Calculated properties

Formula & Symmetry & expt. & Method & Bulk modulus [GPa] \\
\hline
TaWIrRh5 & Amm2 & - & PET-OMat-S (machine-learned potential) & 274 \\
SrCaN4 & C2 & - & DFT (PBEsol) & 70 \\
MgFe2O4 & Fd-3m & bulk modulus 182 GPa (inverse spinel, powder) & r²SCAN+U & 174 \\
Hf6PtIn2 & P-62m & - & r2SCAN meta-GGA & 125 \\